First-principles data

HSE06 hybrid DFT gives Ca2Bi2O5 in P-1 a calculated smallest direct gap of 3.84 eV, a calculated energy gap including spin-orbit interaction of 3.69 eV and a calculated direct band gap with SOC of 3.78 eV.

DFT-LDA gives BaFeF4 in Cmc21 an atomic volume of 14.0 Å³/atom. In the lab, BaFeF4 (Cmc21) shows a volume of 15.33 Å³/atom (diffraction).

HSE06 hybrid DFT gives antiperovskite Ho3AlC an intrinsic conductivity normalised by the relaxation time τ at 300 K of 18 ×10¹⁸ per Ω m s, an intrinsic conductivity normalised by the relaxation time τ at 600 K of 21 ×10¹⁸ per Ω m s and an intrinsic conductivity normalised by the relaxation time τ at 900 K of 25 ×10¹⁸ per Ω m s.

r2SCAN meta-GGA predicts that W at infinite dilution in vanadium aluminum carbide MAX phase (remark: it replaces V; with a chemical potential of -0.86 eV for the replaced atom) has a solution energy referenced to the solute's elemental chemical potential of 0.06 eV.

r2SCAN+rVV10 predicts that C12H38CuN16O12 in No. 2 has a principal component of the electric field gradient at the copper site of -1.76 ×10²¹ V/m², a (Vxx − Vyy)/Vzz at the Cu site of 0.13, a modulus of the copper nuclear quadrupole coupling e²Qq/h of 9.38 MHz and a highest NQR transition frequency for Cu of 4.70 MHz.

r2SCAN+rVV10 predicts that C11H16ClNO2 in No. 2 has a modulus of the chlorine nuclear quadrupole coupling e²Qq/h of 5.77 MHz and a highest NQR transition frequency for Cl of 2.92 MHz.

r2SCAN+rVV10 predicts that the TiN (001)/LaScO3 (001) interface (remark: this method failed a lab check: a work of adhesion's change between two substrates) has a W_sep of 1.14 J m⁻², a work of adhesion (limited to the metal's work of cohesion) of 1.14 J m⁻² and an equilibrium contact angle of 111 °.

HSE06 hybrid DFT predicts that Ac2NSeI in No. 12 has a calculated Eg of 1.90 eV.

r2SCAN+rVV10 predicts that cubic antiperovskite Ca3PN (110) with a tetragonal Zr5Te4 (100) overlayer (remark: this method failed a lab check: work of separation) has a W_sep of 0.38 J m⁻².

r2SCAN meta-GGA predicts that Cu3OF5 in No. 2 has a formation energy per atom of -1.54 eV atom⁻¹.

r2SCAN + SOC predicts that holes in the valence band of half-Heusler NbRhSn (remark: The undoped crystal's own electrons and holes change the coefficient by 10 μV/K or more up to 10¹⁹ per cm³ at 900 K, and the second set's often at heavier doping and lower temperature too. Those values hang on the gap, and on giving electrons and holes the same relaxation time. HSE06 gives these bands a gap of 1.28 eV) has a (S²σ/τ)_max at T = 300 K of 47 ×10¹⁰ W/(m K² s), a (S²σ/τ)_max at T = 600 K of 130 ×10¹⁰ W/(m K² s) and a (S²σ/τ)_max at T = 900 K of 170 ×10¹⁰ W/(m K² s).

r2SCAN+rVV10 predicts that TiMoS2TeSe in No. 156 (2 + 2 superlattice) has a mass density of 5.427 g/cm^3, an average distance from each atom to its closest neighbor of 2.497 Å, an a-axis lattice constant of 3.372 Å, a lattice constant c of 25.76 Å, a Se–neighbour distance averaged over the 3 closest atoms of 2.557 Å and a Te–neighbour distance averaged over the 3 closest atoms of 2.748 Å.